Cd2Si2P3Sb (C2) by PBEsol -> lowest optical phonon at the zone centre (negative if imaginary) 52.66 cm⁻¹
β-LiErO2 by r2SCAN -> shear modulus 54.5 GPa, Young's modulus 142 GPa, Poisson ratio 0.30, density 6.87 g/cm³, hydrostatic bulk modulus 106 GPa, universal anisotropy index 0.86
TeO3 (C2/m) by r2SCAN+rVV10 -> hole mass (at 32° from the normal to the ab plane) 2.1 m_e, hole mass (along b) 5.2 m_e, hole mass (at 32° from a) 9.3 m_e
Sr3Au4P2 (C2/m, monoclinic) by r2SCAN -> bulk modulus 68 GPa
Tl2MnSb2S6 (C2/m) by r2SCAN+rVV10 -> site moments (Mn) 3.82 μB, site moments (Sb) -0.05 μB
film of NaCl-type TbTe(100) on hexagonal V2AlC(10-10) by r2SCAN+rVV10 -> work of separation 1.22 J/m², shortest distance across 2.43 Å, contact potential -1.01 eV
InAl2As3 (Cc, monoclinic), electrons by r2SCAN with spin–orbit coupling -> highest power factor over relaxation time (with a coefficient of at least 100 microvolt per K, 300 K) 9.8 ×10¹⁰ W/(m K² s), highest power factor over relaxation time (with a coefficient of at least 100 microvolt per K, 600 K) 41 ×10¹⁰ W/(m K² s)
FeNb2S6 (Cm), -0.8% uniaxial strain along [010] by r2SCAN+D3(BJ) -> energy relative to the unstrained cell 0.555 meV/atom, uniaxial stress, positive in tension -1.230 GPa
FeRh2In (P4/mmm, tetragonal), under an applied pressure of 3 GPa by r2SCAN -> density of states within about 0.2 eV of the Fermi level 0.569 states/eV per atom, mean Fermi velocity 3.405 10⁵ m/s, spin polarisation near the Fermi level -43.61 %, largest spin moment on one atom 3.466 μB
MgZn5S4Se2 (P3m1, trigonal) by PBEsol -> hole mass (harmonic mean over directions) 0.380 m_e, shear modulus (Hill average) 27.64 GPa, Young's modulus (Hill average) 73.19 GPa, elastic constant C11 110.7 GPa, elastic constant C12 53.62 GPa
Zr3Ni4Si4 (Immm, orthorhombic) by r2SCAN -> field gradient Vzz (Ni) -1.52 ×10²¹ V/m², field gradient's asymmetry (Ni) 0.92, quadrupole coupling size (Ni) 5.95 MHz, highest NQR line (Ni) 3.37 MHz
TlInCl2 (P4/mmm, tetragonal) by r2SCAN+rVV10 -> formation energy -1.1 eV per atom
MgHgSe2 (P-4m2, tetragonal), missing Se atom by r2SCAN+rVV10 with HSE06 band edges -> transition level above valence band (+2/0) 0.83 eV, transition level below conduction band (+2/0) 0.68 eV
amorphous Zr2Al2O7, In on Al's site, mean over sites by HSE06 (remark: this method missed its lab check; a learned potential made the glass; only 1 of 6 sites gave a value) -> vertical level above valence band (charge 0 to +1) -0.25 eV, vertical level below conduction band (charge 0 to +1) 5.68 eV
cubic niobium monocarbide by r2SCAN -> formation energy -0.6 eV per atom [lab value: formation enthalpy = -0.7291 eV/atom (298 K)]
Ca2Pt2As (Immm) by r2SCAN -> states at the Fermi level per eV per atom of its element (Ca 3d) 0.095, states at the Fermi level per eV per atom of its element (Pt 5d) 0.12, states at the Fermi level per eV per atom of its element (As 4s) 0.052, states at the Fermi level per eV per atom of its element (As 4p) 0.17
β-iron disilicide by r2SCAN -> mean Bader charge (Fe) -0.51 e, mean Bader charge (Si) 0.25 e
Au2TiAl (Fm-3m, cubic), (100) face, terminated by half a plane of Au over TiAl by r2SCAN -> work function 4.7 eV
Sn2GeSi (Fmm2, orthorhombic) by PET-MAD-S 1.6 (machine-learned potential) -> shear modulus (Hill average) 23.20 GPa, Young's modulus (Hill average) 60.37 GPa, Poisson's ratio (Hill average) 0.301, Vickers hardness (empirical estimate) 3.503 GPa, longitudinal speed of sound in a polycrystal 4.138 km/s, transverse speed of sound in a polycrystal 2.207 km/s
MgVB4 (Immm, orthorhombic) by r2SCAN -> states at the Fermi level per eV per atom of its element (V 3d) 0.28, states at the Fermi level per eV per atom of its element (B 2p) 0.051
Sr4O(SeO3)Se2 (Pm, monoclinic), interstitial H by HSE06 -> transition level above valence band (+1/-1) 2.37 eV, transition level below conduction band (+1/-1) 0.98 eV
β-(In0.125Ga0.875)2O3/β-(Al0.375Ga0.625)2O3 heterojunction on β-Ga2O3(010) by a dielectric-dependent hybrid with spin–orbit coupling -> electron barrier from the first layer into the second 1.009 eV, calculated first layer's gap 4.846 eV, calculated second layer's gap 5.781 eV
wurtzite-stannite Cu2CdSiSe4, gap: own, wavelength: 589, thickness: 500 by r2SCAN with independent particles and r2SCANh's gap, at long wavelengths -> long-wave refractive index by independent particles 2.709, long-wave birefringence by independent particles 0.063
amorphous Sn50Ga21Al15Zn14 oxide by r2SCAN+rVV10 (remark: a learned potential made the glass) -> density 5.838 g/cm³, Young's modulus 135.180 GPa, mean coordination of the cations 5.239, mean bond length 1.993 Å, formation energy -1.980 eV/atom
MoO2(NO3)2 (P21/c) by HSE06 -> calculated least direct gap 4.32 eV, calculated band gap with spin-orbit coupling 4.31 eV
Ca2LaVN4 (Pmn21) by r2SCAN -> energy above hull 54 meV/atom, cohesive energy 5.38 eV/atom, density 4.08 g/cm³
Ag3Ga2Al6 (R-3m, rhombohedral) by r2SCAN -> formation energy 0.0 eV per atom
ZrPtAl (Pnma, orthorhombic) by r2SCAN -> volume 18 Å³ per atom
PbO (lead monoxide) (Fmm2, orthorhombic) by r2SCAN+rVV10 -> volume 21 Å³ per atom [lab value: PbO (P4/nmm): volume = 19.63 Å³/atom (78 K, diffraction)]
PtSe2 (platinum diselenide) (R-3m, rhombohedral) by r2SCAN and r2SCAN+rVV10 -> static dielectric constant 15
Sc2SnTe (R3m, rhombohedral) by PBEsol -> elastic Debye temperature 217.6 K
PbGaIO6 (P312, trigonal) by HSE06 -> calculated least direct gap 3.52 eV, calculated band gap with spin-orbit coupling 3.03 eV, calculated least direct gap with spin-orbit coupling 3.34 eV